DFT results

| Compound | Symmetry | Case | Theory | Remark | Result |
|---|---|---|---|---|---|
| C12H26N8O10Pt | P-1 | - | r²SCAN+rVV10 | - | 45 component of the elastic stiffness tensor in Voigt notation 1.2 GPa; 46 component of the elastic stiffness tensor in Voigt notation -1.1 GPa; 56 component of the elastic stiffness tensor in Voigt notation 0.0 GPa |
| Ca2Pd4AlSn3 | P-4m2, tetragonal | - | r²SCAN | - | unscreened Drude plasma frequency ħω_p 5.19 eV; lowest unscreened intraband plasma energy over electric-field directions 4.26 eV; lowest plasmon frequency 12.50 eV; plasmonic FOM (−Re ε/Im ε) at 633 nm 0.80; solar absorptance of an opaque sample 31 %; daylight transmittance of a 10 nm film 40 % |
| LaNiMn2N3 | I4/mmm | - | r²SCAN | - | theoretical density 6.73 g cm⁻³; ΔE vs. competing phases 93 meV/atom; cohesive energy of the solid 4.93 eV per atom; D(EF) 0.12 per eV per atom |
| MgSbO2Cl | P2_1/m, monoclinic | - | a hybrid's calculation of manganese's light (HSE06 ΔSCF on r²SCAN+U's structure, scaled to measurement) | - | Mn²⁺ emission energy 1.875 eV |
| ordered Mg0.75Zn0.25O | P-43m, cubic | interstitial Mg (Mg_i), in the growth regime where the defect forms most readily | r²SCAN with HSE06 band edges | further charges may be stable | E_f(q = +2, EF = E_VBM) -2.24 eV |
| ZnGaON | Pmc2_1, orthorhombic | (010) slab | r²SCAN | - | surface energy per unit area 0.76 J m⁻² |
| Cu2NiO4 | I4_1/a, tetragonal | - | r²SCAN+U | - | atomic volume 9.6 Å^3/atom |
| ZrRhAs | F-43m, cubic | - | r²SCAN | - | theoretical density 7.98 g cm⁻³; ΔE vs. competing phases 9 meV/atom; cohesive energy of the solid 5.82 eV per atom |